Computed values

BaNiPdP4 (I-4m2), -1% uniaxial strain along [100]
functional: PBEsol+DMFT
linear specific heat coefficient γ: 5.495 mJ/(mol K²)

Rh5Ni4 (I4/mmm), (001) surface, 3.6 Å film
functional: PBEsol+DMFT
linear specific heat coefficient γ: 113.94 mJ/(mol K²)

VCrNi8 (No. 83)
functional: PBEsol+DMFT
linear specific heat coefficient γ: 41.31 mJ/(mol K²)

CoNiCu2 (No. 160)
functional: PBEsol+DMFT
linear specific heat coefficient γ: 44.76 mJ/(mol K²)

AlB2-type chromium diboride (CrB2), (11-20)-plane biaxial strain: +2.25%
functional: PBEsol+DMFT
linear specific heat coefficient γ: 21.096 mJ/(mol K²)
observed: CrB2 (P6/mmm): Sommerfeld coefficient 12.99 mJ/(mol K²) (at a low temperature, from the heat capacity, on a single crystal)

ZrPd2Al (No. 194)
functional: PBEsol+DMFT
linear specific heat coefficient γ: 6.948 mJ/(mol K²)

Ti4C (No. 221)
functional: PBEsol+DMFT
linear specific heat coefficient γ: 29.520 mJ/(mol K²)

TiTaSb (I4/mmm), +5.4% shear strain between [001] and [110]
functional: PBEsol+DMFT
linear specific heat coefficient γ: 4.650 mJ/(mol K²)

VS (vanadium monosulfide) (No. 62)
functional: PBEsol+DMFT
linear specific heat coefficient γ: 7.684 mJ/(mol K²)

NbTaAl (Imma), on the lattice of NbWAl
functional: PBEsol+DMFT
linear specific heat coefficient γ: 5.802 mJ/(mol K²)

NbNiGe (Pnma), (100) surface, 9.4 Å film
functional: PBEsol+DMFT
linear specific heat coefficient γ: 9.918 mJ/(mol K²)

PdGaO2 (No. 194)
functional: PBEsol+DMFT
linear specific heat coefficient γ: 1.544 mJ/(mol K²)

NbTiPt6 (P4/mmm), on the lattice of NbCrPt6
functional: PBEsol+DMFT
linear specific heat coefficient γ: 23.496 mJ/(mol K²)

Sc2CoIn (No. 65)
functional: PBEsol+DMFT
linear specific heat coefficient γ: 8.968 mJ/(mol K²)

Ti2W2CoAl7 (Imm2)
functional: PBEsol+DMFT
linear specific heat coefficient γ: 25.01 mJ/(mol K²)

PtNi2Cu3(010) surface (No. 8), film 3.9 angstroms in thickness
functional: PBEsol+DMFT
linear specific heat coefficient γ: 60.12 mJ/(mol K²)

IrCoSi2 (No. 4)
functional: PBEsol+DMFT
linear specific heat coefficient γ: 1.496 mJ/(mol K²)

Ti2CuAg3 (P-6m2), +0.75% biaxial strain in the (11-20) plane
functional: PBEsol+DMFT
linear specific heat coefficient γ: 14.304 mJ/(mol K²)

ZrTiAu8 (P4/m)
functional: PBEsol+DMFT
linear specific heat coefficient γ: 12.05 mJ/(mol K²)

CrRuFe2 (No. 123)
functional: PBEsol+DMFT
linear specific heat coefficient γ: 20.512 mJ/(mol K²)

RuPt4 (No. 87)
functional: PBEsol+DMFT
linear specific heat coefficient γ: 20.445 mJ/(mol K²)

Pt5Pd (No. 123)
functional: PBEsol+DMFT
linear specific heat coefficient γ: 25.854 mJ/(mol K²)

B2 cobalt aluminide (CoAl), strained +4.5% in shear between [001] and [110]
functional: PBEsol+DMFT
linear specific heat coefficient γ: 2.146 mJ/(mol K²)

RhNi3(111) surface (No. 221), film 4.1 angstroms in thickness
functional: PBEsol+DMFT
linear specific heat coefficient γ: 74.80 mJ/(mol K²)

FeB (iron monoboride) (No. 63), uniaxial [010] strain of +0.5%
functional: PBEsol+DMFT
linear specific heat coefficient γ: 23.22 mJ/(mol K²)
observed: unstrained FeB (Pnma): Sommerfeld coefficient 10.33 mJ/(mol K²)

Co2PdNi6(001) surface (No. 12), film 7.1 angstroms in thickness
functional: PBEsol+DMFT
linear specific heat coefficient γ: 266.40 mJ/(mol K²)

Zr7Cr (No. 65), at the lattice parameters of Ta7Cr
functional: PBEsol+DMFT
linear specific heat coefficient γ: 24.248 mJ/(mol K²)

V6WSi (No. 200)
functional: PBEsol+DMFT
linear specific heat coefficient γ: 13.680 mJ/(mol K²)

ScCu7O12 (No. 204), at the lattice parameters of YCu7O12
functional: PBEsol+DMFT
linear specific heat coefficient γ: 27.14 mJ/(mol K²)

Mo2Au (No. 139), under 20 GPa pressure
functional: PBEsol+DMFT
linear specific heat coefficient γ: 5.340 mJ/(mol K²)

NiAs-type nickel(II) telluride (NiTe)
functional: PBEsol+DMFT
linear specific heat coefficient γ: 3.286 mJ/(mol K²)

CaTiPt2Al (I-4m2)
functional: PBEsol+DMFT
linear specific heat coefficient γ: 11.325 mJ/(mol K²)